Simulation summary

perovskite ScCeO₃
functional: DFT-r2SCAN
largest site-resolved magnetic moment: 0.92 μB
magnetization: 0.00 T

TaGa₃Ca₃Si₂O₁₄ (P321)
functional: DFT-r2SCAN
ε(0): 23.7
experimental value: static permittivity = 18.2 (langasite type, ordered, single crystal, along a, 298 K)

Zn₄Te₃Se (P-4m2)
functional: r2SCAN+rVV10
ρ: 5.64 g/cm3
cohesion energy: 2.71 eV atom⁻¹

Rb2NiTe2 (Immm)
functional: DFT-r2SCAN
high-frequency dielectric constant: 6.42
frequency of the lowest Γ-point optical mode: 45 1/cm
maximum zone-center phonon frequency with LO-TO splitting: 237 1/cm

SnGe (P63mc), As substituting for Ge, 1 in 18
functional: DFT (LDA)
remark: doubtful
D(E) averaged from about 0.4 eV below to about 0.4 eV above EF: 0.138 states/eV per atom

NbSc₃H₈ (Pm-3m)
functional: DFT-r2SCAN
formation energy from the elements: -0.66 eV atom⁻¹

YPd2In (Fm-3m)
functional: DFT-r2SCAN
total magnetic moment per atom: 0.00 μB/atom

Zn₂Co₄VNb (P4/mmm), double counting: fixed, kelvin: 600
functional: PBEsol+DMFT at 600 K with a fixed double counting
magnetic-ion character at the poorer band edge in DMFT, set to 0 if gapless or if a wide band determines the gap: 0.0 %

Zn₂NiLi₆Si₃ (Imm2), wavelength: 555, thickness: 10
functional: DFT-PBEsol
polarization contrast in reflectance at 555 nm: 6 points

ThLi₂P₂ (P-3m1)
functional: HSE06+D3
remark: without LO-TO splitting
ω_max(Γ): 420 1/cm

FeAs₃O₆ (R3c)
functional: r2SCAN+U
average volume per atom: 14.6 Å³ per atom

Ga₂NiMg₆ (P-62m)
functional: DFT-PBE
formation energy from the elements: -0.15 eV atom⁻¹

MoPtO₄ (C2/c)
functional: DFT-r2SCAN
compression modulus: 79 GPa

Mg4Fe3O7 (R-3m)
functional: r2SCAN+rVV10
formation energy from the elements: -2.27 eV atom⁻¹

TiF₂ (Fm-3m)
functional: CHGNet 0.3.0 (machine-learned potential)
average volume per atom: 11.6 Å³ per atom
experimental value: volume = 11.42 Å³/atom (diffraction)

Re₅BC₂ (P3m1)
functional: DFT-r2SCAN
ρ: 17.78 g/cm3
decomposition energy (negative if stable): 17 meV atom⁻¹
cohesion energy: 7.53 eV atom⁻¹
total DOS at the Fermi energy: 0.25 per eV per atom

TaWGe (P3m1)
functional: PET-MAD-S 1.6 (machine-learned potential)
lowest zone-center optical phonon frequency (negative if imaginary): 84.86 1/cm

Co₃FeNb₂ (R-3m)
functional: DFT (LDA)
formation energy from the elements: -0.21 eV atom⁻¹

Al₂Ni₃FeSi₂ (P2₁)
functional: DFT-r2SCAN
formation energy from the elements: -0.52 eV atom⁻¹

Ni₆GeS₂ (I4mm)
functional: DFT-r2SCAN
remark: the magnetic order is undecided
largest site-resolved magnetic moment: 0.33 μB
magnetization: 0.00 T
abs((N_↑ − N_↓)/(N_↑ + N_↓)) at EF: 0.0 %
magnetic energy difference ΔE = E_other − EFM (lowest-energy other order): -2 meV per magnetic atom

PdSb (P6₃/mmc), in the NiSb lattice
functional: LAK
D(E) averaged from about 0.2 eV below to about 0.2 eV above EF: 0.328 states/eV per atom
average band velocity magnitude at EF: 8.894 10⁵ m/s

ReTaO₆ (R3)
functional: DFT-r2SCAN
high-frequency dielectric constant: 6.06
minimum optical vibrational frequency: 53 1/cm
maximum zone-center phonon frequency with LO-TO splitting: 1049 1/cm
negative-permittivity bandwidth in the 770–1250 cm⁻¹ range: 157 1/cm

ThRuSi2 (Cmcm)
functional: DFT-PBEsol
average volume per atom: 18.3 Å³ per atom

Sc3Zr2S4 (P-3m1)
functional: anisotropic Eliashberg theory in PBEsol
critical temperature within the anisotropic Migdal–Eliashberg formalism: 3.6 K